PBEsol gives intermetallic Li$_{2}$AuBi in F$\bar{4}$3m, No. 216 a volume of 18.8 Å^3/atom. Experiment gives it a volume of 18.38 Å³/atom (diffraction).
r2SCAN gives Ca$_{2}$Fe$_{2}$Si$_{2}$N in C2/m, No. 12 a density ρ of 3.87 g/cm³, an E$_{hull}$ (compound itself excluded from the hull) of 105 meV per atom, a cohesive energy of 4.53 eV per atom and a density of states at the Fermi level of 0.36 per eV per atom.